r2SCAN+U predicts that monoclinic Cs2NaTiF6 (No. 12) (remark: the magnetic order is undecided) has a maximum local moment m_max of 0.72 μ_B, a saturation magnetization of 0.07 T and a ferromagnetic stabilization energy relative to the lowest competing magnetic order of 0.0 meV per magnetic atom. GLLB-SC gives elpasolite cesium silver antimony chloride ((111) in-plane biaxial strain of +1.2%) (remark: doubtful) an electron effective mass m* of 0.36 m₀. PBE predicts that Na3BiO4 (C2/c) has a cell volume per atom of 13.6 Å³ per atom. Experimentally, Na3BiO4 (P2/c) has a volume of 13.08 Å³/atom (diffraction). r2SCAN gives tetragonal MnRhPd (No. 107) a formation energy from the elements of -0.28 eV per atom. PBEsol predicts that trigonal HfSiC2 (No. 156) (+1% uniaxial deformation along [1-100]) has an electron effective mass m* of 0.33 m₀. r2SCAN gives trigonal AcPaPt2P2 (No. 164) a √⟨v_F²⟩ of 2.58 10⁵ m/s. r2SCAN, static, by perturbation theory gives orthorhombic Zn3WN4 (No. 31) a d_powder(ω = 0) of 11.50 pm/V and a largest zero-frequency second-harmonic coefficient d for co-polarized fields of 18.02 pm/V. r2SCAN predicts that rhombohedral chromium trichloride (No. 167) has a calculated smallest direct gap of 1.26 eV. In the lab, CrCl3 (monoclinic layered, C2/m) shows an optical gap of 3.1 eV (optical transmission). HSE06 predicts that layered lithium chromium oxide (No. 166) has a calculated smallest direct gap of 5.03 eV and a D_calc of 4.35 g/cm^3. r2SCAN gives SrH2 (Fm-3m) a G of 27 GPa and an E of 64 GPa. r2SCAN gives tetragonal Tl2MnSe4 (No. 122) a net spin moment of 0.00 μB/atom. r2SCAN gives monoclinic SrGaRuO5 (No. 15) a net spin moment of 0.00 μB/atom. r2SCAN with spin-orbit coupling predicts that tetragonal Cs2HgNiCl6 (No. 139) has a r2SCAN spin splitting at the conduction band minimum of 0.000 meV, a r2SCAN spin splitting at the valence band maximum of 0.000 meV, a linear spin-splitting coefficient at the conduction band minimum (r2SCAN) of 0.00 eV Å, a VBM k-linear spin-splitting strength (r2SCAN+SOC) of 0.00 eV Å and a valence-band-edge valley splitting calculated with r²SCAN of 0.000 meV. AM05 predicts that a (11-20)-oriented trigonal In2GaSb3 surface (No. 156) (film thickness 9.0 Å) has a conduction band minimum below the vacuum level of 3.66 eV. HSE06 gives rhombohedral TlBO3 (No. 167) a calculated smallest direct gap of 2.86 eV, a D_calc of 7.65 g/cm^3 and an energy above the convex hull of competing phases of -16 meV per atom. PBEsol predicts that tetragonal Ge2Si (No. 141) has an a-axis length of 3.962 Å, a length of lattice vector c of 16.76 Å, a D_calc of 4.376 g/cm^3, an average nearest-neighbour interatomic distance of 2.410 Å, a shortest bond length from Ge to its first coordination sphere of 2.410 Å and a largest Ge–ligand distance in the first coordination shell of 2.452 Å. r2SCAN predicts that rhombohedral KLaBi2O6 (No. 146) has a formation energy from the elements of -1.86 eV per atom. PET-OMAD-S (machine-learned potential) predicts that cubic HfAu2Al (No. 225) has a formation energy from the elements of -0.54 eV per atom. r2SCAN+U predicts that trigonal LiMnVF6 (No. 150) has a D_calc of 3.71 g/cm^3 and an energy above the convex hull of competing phases of -13 meV per atom. As measured, it has a density of 3.705 g/cm³ (trigonal, LiMnGaF6 type, X-ray density). r2SCAN+rVV10 gives trigonal Ga2AlO2 (No. 164) a calculated E_gap of 0.00 eV. r2SCAN gives tetragonal iron disilicide (remark: the magnetic order is undecided) a net spin moment of 0.05 μB/atom. PBEsol gives rhombohedral yttrium oxyfluoride (No. 166) (at 2.5 GPa) a lowest zone-centre optic mode frequency (negative when imaginary) of 139.0 1/cm. r2SCAN gives monoclinic Sc4PtSi (No. 11) a net spin moment of 0.28 μB/atom. PBE+D3(BJ) gives antifluorite sodium sulphide (No. 225) (remark: doubtful) a hole conductivity effective mass (directional harmonic mean) of 0.988 m₀.